Reported measurements

Researchers measured CeAs (Fm-3m, 8 atoms per cell, mean of several published values) and found that its volume of the conventional unit cell is 224.5 Å³.
Researchers measured Zr6Ag7F31 (R-3, hexagonal axes, 132 atoms per cell, diffraction) and found that its volume of the conventional unit cell is 1664 Å³.
When USb2 (P4/nmm, Z = 2, X-ray powder diffraction) is measured, the volume of the conventional unit cell is 159.5 Å³.
Researchers measured TaSe2 (CdCl2 type, R-3m, hexagonal axes, Z = 3, X-ray powder diffraction) and found that its volume of the conventional unit cell is 196.4 Å³.
Researchers measured BaEr2O4 (Pnma, Z = 4, X-ray powder diffraction) and found that its volume of the conventional unit cell is 430.1 Å³.
When RbFe2S3 (Cmcm, 24 atoms per cell, powder X-ray diffraction) is measured, the volume of the conventional unit cell is 564.4 Å³.
Researchers measured TaB2 (AlB2 type, P6/mmm, 3 atoms per cell) and found that its volume of the conventional unit cell is 26.82 Å³.
When RhBi (NiAs type, P63/mmc, Z = 2, 293 K) is measured, the volume of the conventional unit cell is 82.03 Å³.
Researchers measured Cs2PbO3 (Cmc21, 24 atoms per cell) and found that its volume of the conventional unit cell is 536.9 Å³.
When C14H14Cl2N2O4Pt (C2/c, 148 atoms per cell, 150 K, diffraction) is measured, the volume of the conventional unit cell is 1626 Å³.
Researchers measured PrOs2 (MgZn2 type, P63/mmc, Z = 4) and found that its volume of the conventional unit cell is 223.2 Å³.
Researchers measured CsCaBr3 (Pm-3m, 5 atoms per cell) and found that its volume of the conventional unit cell is 184.2 Å³.
When Hf5Ge3 (P63/mcm, Z = 2) is measured, the volume of the conventional unit cell is 302.8 Å³.
When PtSn2 (fluorite or antifluorite type, Fm-3m, Z = 4) is measured, the volume of the conventional unit cell is 265.4 Å³.
Researchers measured ZnGeAs2 (chalcopyrite, I-42d, 16 atoms per cell) and found that its volume of the conventional unit cell is 358.1 Å³.
When Hf3N2 (ε, R-3m, hexagonal axes, Z = 3, X-ray powder diffraction) is measured, the volume of the conventional unit cell is 207 Å³.
When C2H2O2Br (P21/c, 56 atoms per cell, 173 K, diffraction) is measured, the volume of the conventional unit cell is 744.3 Å³.
Researchers measured FePt3 (Pm-3m, Z = 1, X-ray powder diffraction) and found that its volume of the conventional unit cell is 57.78 Å³.
When OsO2 (tetragonal, P42/mnm, Z = 2) is measured, the volume of the conventional unit cell is 64.88 Å³.
When ZrO2 (Pbca, Z = 8, powder, time-of-flight neutron diffraction) is measured, the volume of the conventional unit cell is 270.2 Å³.
When TiU2 (C32, P6/mmm, 3 atoms per cell) is measured, the volume of the conventional unit cell is 57.14 Å³.
When CuHo3SnS7 (hexagonal, P63, 24 atoms per cell) is measured, the volume of the conventional unit cell is 498.1 Å³.
When CoP3 (Im-3, Z = 8, diffraction) is measured, the volume of the conventional unit cell is 458.5 Å³.
When H2C3Br (P212121, 96 atoms per cell, 100 K, diffraction) is measured, the volume of the conventional unit cell is 1345 Å³.